formula	space group	system	theory	remark	result	lab value
Ti3Ta2NbC6	C2/m, monoclinic	-	DFT-r2SCAN	-	lightness (L*) 64; a* 2; colour coordinate b* -9; chroma C* 9	-
monolayer PtTe2 on Zn(0001)	-	-	r2SCAN+rVV10	-	unrelaxed work of adhesion 0.611 J/m^2; interface distance d 3.02 Å; contact work function 4.30 eV; vacuum level with the sheet relative to that without it 0.151 eV	-
K2Ce2NpS6	C2/m, monoclinic	-	r2SCAN+rVV10	-	E_above_hull 43 meV per atom; atomisation energy per atom 5.12 eV per atom; ρ_calc 4.01 g cm⁻³; energy of formation including the spin-orbit interaction -2.036 eV per atom	-
Sr2Pt4Ge3Si	P-4m2, tetragonal	-	DFT-r2SCAN	-	K_0 112 GPa	-
Ta2RuB2	P4/mbm, tetragonal	-	DFT-r2SCAN	-	Ta 5d orbital occupancy per atom 3.8; Ta 5d-band center vs. E_F (occupied states) -3.83 eV; Ru 4d orbital occupancy per atom 7.1; Ru 4d-band center vs. E_F (occupied states) -3.59 eV; B 2p orbital occupancy per atom 2.6; B 2p-band center vs. E_F (occupied states) -4.51 eV	-
TiNi2In	Fm-3m, cubic	-	DFT (LDA)	without LO-TO splitting	maximum zone-center phonon frequency (no LO-TO splitting) 228 cm⁻¹	-
Fe2TiO5	Cmcm	-	GW (G0W0 from r2SCAN)	-	calculated minimum vertical gap between the valence and conduction bands 2.87 eV; bandgap calculated with spin–orbit coupling (SOC) 2.84 eV; quasiparticle renormalization factor Z at the VBM 0.70; quasiparticle renormalization factor Z at the CBM 0.63	band gap 2.2 eV (n-type); Fe2TiO5 (alloy, Cmcm): smallest direct gap 2.16 eV (diffuse reflectance)
sulvanite-type copper tantalum sulfide	-	point defect Ta(Cu)	r2SCAN with HSE06 band edges	-	(0/1+) CTL above the VBM 1.41 eV; (0/1+) CTL below the CBM 1.51 eV; (1-/0) CTL above the VBM 2.50 eV; (1-/0) CTL below the CBM 0.42 eV	-
Fm-3m TiC(100) on I-42m Ag2BaGeS4(001)	-	-	r2SCAN+rVV10	this method failed a lab check: work of separation	work of separation 0.70 J/m^2	-
CsMnP	P4/nmm, tetragonal	-	r2SCAN+rVV10	-	E_form -0.69 eV per atom	-
Ag2SnTeS2	Imm2, orthorhombic	-	r2SCAN+rVV10 and r2SCAN	-	Fröhlich α (electrons) 0.216; electron polaron binding energy E_p 4.6 meV; m*_pol (electron) 0.088 m_0; hole Fröhlich parameter α_h 0.479; h⁺ polaron binding energy 9.8 meV; mean polar LO phonon energy 21 meV	-
CdC10N2H8I2(061) slab	Cmmm, orthorhombic	top layer 2 H (out of CdC2N2H4), then 2 H, a half-occupied layer of C8I2, CdC2N2H2 (out of CdC2N2H4) and 2 H	r2SCAN+rVV10	-	energy separation of unfilled surface states below the conduction-band bottom 0.12 eV; scalar surface stress ½ Tr f (positive if tensile) -0.1 N/m	-
GeS on HfS2	-	-	r2SCAN+rVV10	-	adhesion energy 16.24 meV/Å^2; interlayer separation 3.214 Å; interface dipole energy -0.154 eV	-
hexagonal MoSe2(0001) on trigonal SnSe2(0001)	-	-	r2SCAN+rVV10	-	work of separation 0.272 J/m^2; shortest interfacial contact distance 3.57 Å; interface dipole potential -0.202 eV	-
SrYO(BO3)	Pnma, orthorhombic	-	DFT-r2SCAN	-	G 45.7 GPa; E-modulus 119 GPa; ν 0.31; ρ_calc 4.36 g cm⁻³; K 101 GPa; Ranganathan–Ostoja-Starzewski anisotropy index 0.70	-
BaVO2H	P4/mmm, tetragonal	point defect Vac(Ba)[0], 30-atom cell	DFT-r2SCAN	-	average outward breathing displacement of the defect's nearest neighbours 0.036 Å; maximum host-atom displacement 0.077 Å	-
Heusler Co2ZrAl(110) slab	-	top layer Co2ZrAl, then Co2ZrAl	DFT-r2SCAN	-	E_surf 2.22 J/m^2	-
hexagonal C(0001) on tetragonal NbTe4(100)	-	-	r2SCAN+rVV10	-	work of separation 0.274 J/m^2; shortest interfacial contact distance 3.57 Å; work function of the film minus that of the substrate -0.473 eV	-
Fr3Rb2AtO6	C2/m	-	DFT-r2SCAN	-	calculated band gap 1.40 eV	-
tetragonal SrHfO3	I4/mcm	electrons	r2SCAN+SOC	-	Seebeck coefficient S at T = 600 K and doping concentration 1e+18 cm⁻³ -586 μV/K; Seebeck coefficient S at T = 600 K and doping concentration 1e+19 cm⁻³ -390 μV/K; Seebeck coefficient S at T = 600 K and doping concentration 1e+20 cm⁻³ -212 μV/K; Seebeck coefficient S at T = 600 K and doping concentration 1e+21 cm⁻³ -86 μV/K	-
rutile titanium dioxide	-	V(O)-V(O) associate	DFT-HSE06	sensitive to the host's soft mode	binding energy of the complex ((V(O)-V(O))[0] from V(O)[0] + V(O)[0], energy released on pairing) -0.08 eV	-
Na2SiS3	Cc, monoclinic	-	r2SCAN+rVV10	-	E_form -1.16 eV per atom	-
SrMg4Ir2	P42/mnm, tetragonal	-	DFT-r2SCAN	-	electronic density of states N(E_F) with SO coupling 0.41 per eV per atom	-
Ta2AuAl	Cmm2, orthorhombic	-	rSCAN	-	mean density of states in a window of roughly ±0.2 eV centred on E_F 0.475 states/eV per atom; average v_F 4.245 10⁵ m/s	-